HfSiO4 (I4_1/amd) by DFT-r2SCAN → volume 10.8 Å³/atom; vs expt.: volume 10.73 Å³/atom (diffraction)